Computed values

At the r²SCAN level, In2Ga3As2Bi3 (Imm2) (ε_biax = +0.75% in the (001) plane) shows an a-axis length of 4.437 Å, a b of 4.448 Å, a lattice parameter c of 31.15 Å, a theoretical density of 6.568 g/cm³, an average nearest-neighbor distance ⟨d_NN⟩ of 2.674 Å and a shortest In–X distance (X in the first shell) of 2.677 Å.
At the revPBE+D3 level, BaAg2SnS4 (I222) shows an a-axis length of 6.858 Å, a b of 7.097 Å and a lattice parameter c of 7.919 Å. In the lab, it shows a = 6.885, b = 7.122, c = 8.136 Å (single crystal, single-crystal X-ray diffraction, on the paper's own axes).
According to HSE, scheelite-type calcium molybdenum oxide has an a-axis length of 5.247 Å, a lattice parameter c of 11.46 Å, a theoretical density of 4.210 g/cm³, an average nearest-neighbor distance ⟨d_NN⟩ of 1.881 Å, a shortest Mo–X distance (X in the first shell) of 1.765 Å and a maximum first-shell bond length around molybdenum of 1.765 Å. In the lab, it shows a = 5.23, c = 11.44 Å and a density of 4.23 g/cm³ (powellite).
At the r²SCAN level, VRh (Cmmm) (-0.75% uniaxial strain along [010]) shows an a-axis length of 5.758 Å, a b of 6.652 Å, a lattice parameter c of 2.798 Å, a theoretical density of 9.534 g/cm³, an average nearest-neighbor distance ⟨d_NN⟩ of 2.485 Å and a shortest V–X distance (X in the first shell) of 2.341 Å.
According to r²SCAN, CaPtO3 (Cmcm) has an a-axis length of 3.142 Å, a b of 9.892 Å and a lattice parameter c of 7.350 Å. Experimentally, CaPtO3 (Cmcm) has a = 3.126, b = 9.92, c = 7.351 Å (on the paper's own axes).
According to r²SCAN, YScAu2Cd2 (P4/mmm) (ε_biax = -3% in the (110) plane) has an a-axis length of 3.671 Å, a lattice parameter c of 8.993 Å, a theoretical density of 10.32 g/cm³, an average nearest-neighbor distance ⟨d_NN⟩ of 2.919 Å, a shortest Au–X distance (X in the first shell) of 2.905 Å and a maximum first-shell bond length around gold of 3.671 Å.
According to r²SCANh, gamma'-Bi2MoO6 has an a-axis length of 17.274 Å, a b of 22.524 Å, a lattice parameter c of 5.606 Å and a unit-cell angle β of 90.60 deg.
According to r²SCAN, Li4Nb4SO7 (Cm) (+1.5% biaxial strain in the (001) plane) has an a-axis length of 22.76 Å, a b of 3.005 Å, a lattice parameter c of 5.092 Å, a theoretical density of 5.303 g/cm³, an average nearest-neighbor distance ⟨d_NN⟩ of 2.110 Å and a shortest Nb–X distance (X in the first shell) of 2.101 Å.
According to r²SCAN+D3(BJ), ZrTiSnS6 (P3m1) has an a-axis length of 3.588 Å, a lattice parameter c of 17.47 Å, a theoretical density of 3.838 g/cm³ and an average nearest-neighbor distance ⟨d_NN⟩ of 2.519 Å.
According to GGA-PBEsol, Ni-site Au (Au_Ni) in Co2Pt3Ni (P4/mmm) (Au doping level: 25%) has an a-axis length of 2.672 Å, a lattice parameter c of 22.17 Å, an average nearest-neighbor distance at the 12-coordinate dopant site of 2.742 Å and a volume change per atom of 2.163 %.
At the MS2 level, tungsten(VI) oxytetrafluoride (P-1) shows an a-axis length of 5.388 Å, a b of 8.834 Å, a lattice parameter c of 8.874 Å, a unit cell angle ∠(b, c) of 111.33 deg, a unit-cell angle β of 92.29 deg and an angle between the a and b axes of 92.26 deg.
According to r²SCAN, BaNiGa2 (Cmcm) has an a-axis length of 4.093 Å, a b of 12.06 Å, a lattice parameter c of 7.106 Å, a theoretical density of 6.353 g/cm³, an average nearest-neighbor distance ⟨d_NN⟩ of 2.641 Å and a shortest Ni–X distance (X in the first shell) of 2.456 Å.
At the GGA-PBEsol level, In substituting for Ga (site 1 of 3) in Ga3As2Sb (P21) (1 in 12) shows an a-axis length of 4.120 Å, a b of 6.803 Å, a lattice parameter c of 10.90 Å, an average nearest-neighbor distance at the 4-coordinate dopant site of 2.617 Å and a volume change per atom of 1.869 %.
According to optB86b-vdW, sapphire (aluminum(III) oxide) has an a-axis length of 4.791 Å and a lattice parameter c of 13.057 Å. When Al2O3 (R-3c) is measured, a = 4.765, c = 12.982 Å (sapphire, 293 K).
At the r²SCAN level, SnC9Si2 (P-4m2) (+3.6% uniaxial strain parallel to [110]) shows an a-axis length of 2.891 Å, a lattice parameter c of 12.72 Å, a theoretical density of 4.426 g/cm³, an average nearest-neighbor distance ⟨d_NN⟩ of 1.747 Å, a shortest C–X distance (X in the first shell) of 1.656 Å and a maximum first-shell bond length around carbon of 1.844 Å.
According to optB86b-vdW, marcasite-type ruthenium diantimonide (Pnnm) has an a-axis length of 5.989 Å, a b of 6.718 Å and a lattice parameter c of 3.207 Å. In the lab, it shows a = 5.951, b = 6.674, c = 3.179 Å (diffraction, on the paper's own axes).
At the GGA-PBEsol level, Fe5CoPd3Pt (Pmm2) shows an a-axis length of 2.660 Å, a b of 3.628 Å, a lattice parameter c of 13.28 Å, a theoretical density of 11.04 g/cm³ and an average nearest-neighbor distance ⟨d_NN⟩ of 2.550 Å.
According to GGA-PBEsol, marcasite-type osmium diphosphide has an a-axis length of 5.095 Å, a b of 5.888 Å and a lattice parameter c of 2.911 Å. Experimentally, it has a = 5.084, b = 5.874, c = 2.904 Å (120 K, diffraction, on the paper's own axes).
According to r²SCAN, LaFeCN (P4/nmm) (at 15 GPa) has an a-axis length of 3.549 Å, a lattice parameter c of 7.236 Å, a theoretical density of 8.044 g/cm³, an average nearest-neighbor distance ⟨d_NN⟩ of 1.855 Å, a shortest Fe–X distance (X in the first shell) of 2.019 Å and a maximum first-shell bond length around iron of 2.019 Å.
At the OFR2 level, zinc-blende BeSe (F-43m) shows an a-axis length of 5.154 Å. When it is measured, a = 5.13 Å (sphalerite).
At the r²SCAN level, GaAl6BN8 (P-4m2) shows an a-axis length of 6.087 Å, a lattice parameter c of 4.279 Å, a theoretical density of 3.713 g/cm³, an average nearest-neighbor distance ⟨d_NN⟩ of 1.802 Å, a shortest Ga–X distance (X in the first shell) of 1.947 Å and a maximum first-shell bond length around gallium of 1.947 Å.
At the r²SCAN level, Fe-site Ru (Ru_Fe) in CuFeI4 (C2) (1/6 substitution) shows an a-axis length of 8.955 Å, a b of 11.29 Å, a lattice parameter c of 6.269 Å and a volume change per atom of 0.072 %.
According to GGA-PBE, kappa-phase Zr9Mo4Fe has an a-axis length of 8.802 Å and a lattice parameter c of 8.404 Å.
According to r²SCAN, AgCuIn2Se4 (I-42m) has an a-axis length of 5.947 Å, a lattice parameter c of 11.86 Å, a theoretical density of 5.678 g/cm³ and an average nearest-neighbor distance ⟨d_NN⟩ of 2.494 Å.
According to r²SCAN, dichromium boride (I4/mcm) (ε_biax = -1% in the (001) plane) has an a-axis length of 5.057 Å, a lattice parameter c of 4.278 Å, a theoretical density of 6.969 g/cm³, an average nearest-neighbor distance ⟨d_NN⟩ of 2.159 Å, a shortest B–X distance (X in the first shell) of 2.139 Å and a maximum first-shell bond length around boron of 2.169 Å. In experiments on unstrained Cr2B (CuAl2 type, I4/mcm), a = 5.18, c = 4.32 Å and the density is 6.53 g/cm³ (theoretical (X-ray) density).
At the r²SCAN level, WVO4 (I41md) shows an a-axis length of 6.689 Å, a lattice parameter c of 5.612 Å, a theoretical density of 7.903 g/cm³ and an average nearest-neighbor distance ⟨d_NN⟩ of 1.930 Å.
At the HSE level, LuOF (R-3m) shows an a-axis length of 3.734 Å, a lattice parameter c of 18.68 Å, a theoretical density of 9.274 g/cm³, an average nearest-neighbor distance ⟨d_NN⟩ of 2.281 Å and a mean separation ⟨d⟩ between fluorine and its 10 closest neighbors of 2.528 Å. In experiments on LuOF (R-3m), a = 3.718, c = 18.52 Å (rhombohedral, hexagonal axes).
According to r²SCAN, Ag-site Pb (Pb_Ag) (site 1 of 3) in Ag6TaNbTe8 (P-4m2) (1/12 substitution) has an a-axis length of 9.033 Å, a lattice parameter c of 6.882 Å, an average nearest-neighbor distance at the 4-coordinate dopant site of 3.034 Å and a volume change per atom of 5.651 %.
According to GGA-PBEsol, Pt substituting for Ag in Ca2AgO6I (R3) (1 in 4) has an a-axis length of 5.759 Å, a lattice parameter c of 15.05 Å, an average nearest-neighbor distance at the 3-coordinate dopant site of 2.071 Å and a volume change per atom of -0.963 %.
According to r²SCAN+D3(BJ), Hg3GeO4 (P1) (ε_biax = +1.5% in the (100) plane) has an a-axis length of 5.089 Å, a b of 5.604 Å, a lattice parameter c of 5.802 Å, a theoretical density of 8.707 g/cm³, an average nearest-neighbor distance ⟨d_NN⟩ of 1.896 Å and a shortest Ge–X distance (X in the first shell) of 1.740 Å.
According to r²SCAN, Na2ZnSi2O6 (Fdd2) has an a-axis length of 7.106 Å, a b of 21.36 Å and a lattice parameter c of 7.405 Å. When it is measured, a = 7.12, b = 21.503, c = 7.4 Å (diffraction, on the paper's own axes).
According to HSEsol, niobium tin carbide MAX phase (P63/mmc) has an a-axis length of 3.225 Å and a lattice parameter c of 13.623 Å. In the lab, it shows a = 3.227, c = 13.874 Å (synchrotron powder X-ray diffraction).